Calculated properties

Task: estimate the B1WC result for HfSn2SSe5 (P3m1) (+1.5% strain applied along the [1-100] axis).
Answer: calculated energy gap 1.4 eV

Task: estimate the DFT-HSE06 result for the strontium vanadium oxide Sr3V2O6 (P-1).
Answer: calculated energy gap 2.5 eV

Q: What does PBE0-1/3 give for Cd3Hg2Se4Te (Imm2)?
A: The calculated energy gap is 1.7 eV.

Q: What does TM give for Zn5Se3Te2 (R3m)?
A: The calculated energy gap is 0.8 eV.

Q: What does B1WC give for the rubidium potassium oxide RbKO2 (C2/c) (+1.5% strain applied along the [001] axis)?
A: The calculated energy gap is 3.6 eV.

Q: What does r2SCANh give for Zn3Be8GaTe12 (P1) (no spin)?
A: The calculated energy gap is 1.1 eV.

Q: What does DFT-HSE06 give for a random alloy of Si1.889Te1.111N4 (P63/m) (remark: The cell didn't keep the structure that is given, since its atoms moved up to 1.8 Å from their sites, so its values are those of a distorted form)?
A: The calculated energy gap is 2.0 eV.

Task: estimate the DFT-HSE06 result for CoFeS3 (Cmc21).
Answer: calculated energy gap 0.1 eV

Q: What does DFT-HSE06 give for the cesium copper americium selenide CsCuAmSe3 (Cmcm)?
A: The calculated energy gap is 0.0 eV.

Task: estimate the DFT-HSE06 result for RbK(NO3)2 (C2/c).
Answer: calculated energy gap 5.2 eV

Task: estimate the DFT-HSE06 result for Ga3NPAs (Cm).
Answer: calculated energy gap 0.5 eV

Task: estimate the DFT-HSE06 result for InGa6As4Sb3 (Cm).
Answer: calculated energy gap 0.4 eV

Q: What does r2SCAN+rVV10 give for the barium gold arsenide Ba2AuAs (R3m)?
A: The calculated energy gap is 0.8 eV.

Task: estimate the DFT-HSE06 result for Sr3GeS4 (Pmmm).
Answer: calculated energy gap 2.2 eV

Task: estimate the DFT-HSE06 result for the manganese tin iodide MnSnI4 (P2/c).
Answer: calculated energy gap 2.9 eV

Q: What does DFT-r2SCAN give for the potassium rhodium tin oxide KRhSnO4 (Imma)?
A: The calculated energy gap is 1.6 eV.

Task: estimate the GW (G0W0 from r2SCAN) result for BP (boron phosphide) (P63mc) (start: r²SCAN).
Answer: calculated energy gap 2.2 eV
As measured, BP (adamantine, F-43m) has a band gap of 2.0 eV (300 K).

Q: What does DFT-HSE06 give for the lithium silver uranium selenide Li2AgUSe4 (P2/m)?
A: The calculated energy gap is 0.0 eV.

Q: What does DFT-HSE06 give for the Y-La-Cu compound YLaCu (Cmcm)?
A: The calculated energy gap is 0.0 eV.

Task: estimate the DFT-r2SCAN result for the scandium carbide Sc4C (P-3m1).
Answer: calculated energy gap 0.0 eV

Q: What does mTASK give for IrSbP (P21/c) ((001) in-plane biaxial strain of +1.5%)?
A: The calculated energy gap is 1.2 eV.

Q: What does DFT (LDA) give for Hf4CB3 (Pm-3m)?
A: The calculated energy gap is 0.0 eV.

Task: estimate the DFT-HSE06 result for the lead mercury fluoride Pb4HgF10 (R-3m).
Answer: calculated energy gap 3.8 eV

Task: estimate the DFT-HSE06 result for In3PAs2 (Imm2) ((001) in-plane biaxial strain of +1.6%).
Answer: calculated energy gap 0.5 eV
In the lab, unstrained In3PAs2 (alloy, F-43m) shows a band gap of 0.7 eV (0 K, transmission edge and photoluminescence).